With DFT (r2SCAN), we obtain for Mn2TiGa (space group P4/mmm, tetragonal) a Re(ε) at 633 nm of 1.4 and an imaginary dielectric function ε2(633 nm) of 23. With DFT (r2SCAN), we obtain for Ca2Pt2Sn (space group C2/c) a single-crystal elastic constant C46 of 3.5 GPa. Calculations on Ca2Cu(PO4)2 (space group P-1, triclinic) with DFT (r2SCAN) yield a hydrostatic pressure coefficient of the energy gap of 10.6 meV/GPa, a calculated dE_g/d ln V of -0.67 eV, a calculated dE_g^dir/d ln V of 1.52 eV, a logarithmic volume derivative of the magnetic moment of 0.08 and a bulk modulus B of 62.6 GPa. With r²SCAN + SOC, we obtain for n-type carriers in CsAlCl4 (space group Pnma, orthorhombic) a thermopower S with 1e+18 carriers/cm³ at 300 K of -386 μV/K, a thermopower S with 1e+19 carriers/cm³ at 300 K of -197 μV/K and a thermopower S with 1e+20 carriers/cm³ at 300 K of -60 μV/K. With M05-2X, we obtain for Sc2C3N6 (space group R-3c, rhombohedral) a calculated min. direct gap of 7.740 eV. With DFT (r2SCAN), we obtain for ordered ZnSe0.5S0.5 (space group R3m, rhombohedral) a vibrational free energy F_vib at T = 50 K of 33 meV atom⁻¹, a vibrational free energy F_vib at T = 100 K of 29 meV atom⁻¹, a vibrational free energy F_vib at T = 200 K of 11 meV atom⁻¹, a vibrational free energy F_vib at T = 298 K of -18 meV atom⁻¹, a vibrational free energy F_vib at T = 600 K of -149 meV atom⁻¹ and a vibrational free energy F_vib at T = 1000 K of -382 meV atom⁻¹. Calculations on Ba2Os3O8 (space group C2/m, monoclinic) with v2-sregTM yield a DOS within ~0.4 eV of EF of 0.574 states/eV per atom. With r²SCAN+rVV10, we obtain for Sb2S3 (space group C2/m, monoclinic) an atomic volume of 28.9 A^3/atom. When Sb2S3 (Pnma) is measured, the volume is 24.22 Å³/atom (128 K, diffraction). With DFT (r2SCAN), we obtain for YRh12B6 (space group R-3m) a Vzz(Y) of -5.47 ×10²¹ V/m², an electric field gradient asymmetry η at the yttrium nucleus of 0.00, a Vzz(B) of 0.62 ×10²¹ V/m², an electric field gradient asymmetry η at the boron nucleus of 0.79, a magnitude of CQ(B) of 0.605 MHz and a highest NQR transition frequency for B of 0.332 MHz. With DFT (r2SCAN), we obtain for SrCeS3 (space group Pnma) a calculated Eg (direct) of 0.85 eV. Calculations on Mg3CoAl3Si2 (space group P-62m, hexagonal) with DFT (r2SCAN) yield an electronic density of states at the Fermi level N(EF) of 0.23 per eV per atom. With DFT (r2SCAN), we obtain for SrAlH5 (space group Pbcm, orthorhombic) a high-frequency relative permittivity of 4.22, a lattice contribution to the permittivity ε_latt of 9.46, a real part of the refractive index of 2.05, a linear birefringence of 0.063, a reflectance in the transparent region below the gap of 0.119 and an electronic contribution to the polarizability of 8.97 Å³ per formula unit. Calculations on n-type carriers in K2AgNbS4 (space group Fddd, orthorhombic) with HSE06 + SOC yield a thermopower S with 1e+18 carriers/cm³ at 900 K of -776 μV/K, a thermopower S with 1e+19 carriers/cm³ at 900 K of -578 μV/K, a thermopower S with 1e+20 carriers/cm³ at 900 K of -379 μV/K and a thermopower S with 1e+21 carriers/cm³ at 900 K of -180 μV/K. Calculations on La2Pt4ZnAg3 (space group C222, orthorhombic) ((100)-plane biaxial strain: +2%) with rev-vdW-DF2 yield a DOS within ~0.2 eV of EF of 0.365 states/eV per atom. With DFT (r2SCAN), we obtain for LuNiAl2 (space group Cmcm) an electronic density of states at the Fermi level N(EF) of 0.37 per eV per atom. With DFT (r2SCAN), we obtain for BaRuPb2O6 (space group R-3, rhombohedral) (fixed CaRuPb2O6 cell) a calculated band gap Eg of 0.00 eV. With DFT (r2SCAN), we obtain for Ir2MnAl (space group P4/mmm) an E_f of -0.74 eV atom⁻¹. With DFT (r2SCAN), we obtain for Co3Rh (space group Pm-3m) a L* (CIELAB colour) of 85, a CIELAB a* of -2, a b* value of 2 and a C* (CIELAB color) of 3. With r²SCAN+rVV10 shifted to the HSE06 gap, we obtain for BaAg2SiTeSe3 (space group P1, triclinic) a static refractive index n(0) of 2.65, a high-frequency relative permittivity of 7.03, a RI at 589 nm of 2.93, a double refraction at long wavelengths of 0.193, a birefringence (λ = 589 nm) of 0.289 and a direct absorption edge (α = 1 μm⁻¹) of 2.29 eV. Calculations on PbB2S4 (space group Cccm, orthorhombic) with DFT (r2SCAN) yield an average volume of lead atoms by Bader partitioning of 25.1 Å3, an average volume of boron atoms by Bader partitioning of 3.8 Å3 and an average volume of sulfur atoms by Bader partitioning of 25.8 Å3. With r²SCAN+rVV10, we obtain for Sn-119 Mossbauer data on wurtz-kesterite Ag2CdSnS4 a Sn IS vs. CaSnO3 or SnO2 of 1.39 mm/s, a quadrupolar splitting for Sn of 0.07 mm/s, a Vzz(Sn) of -0.74 ×10²¹ V/m² and an electric field gradient asymmetry η at the tin nucleus of 0.63. Calculations on AgAlSnTe4 (space group I-4, tetragonal) with SOGGA11-X yield a calculated band gap Eg of 2.83 eV. With hybrid DFT (HSE06), we obtain for a H–H defect pair (H_i–H_i) in rutile TiO2 (remark: sensitive to the host's soft mode) a M_tot (q = +2) of 0 μB and a M_tot (q = 0) of 2 μB. With DFT (r2SCAN), we obtain for Pa4PuO10 (space group R-3m, rhombohedral) a size of the spin moment per protactinium atom with spin-orbit interaction included of 0.24 μB, a size of the spin moment per plutonium atom with spin-orbit interaction included of 4.25 μB and a net spin moment μS from a spin-orbit calculation of 4.80 μB per formula unit.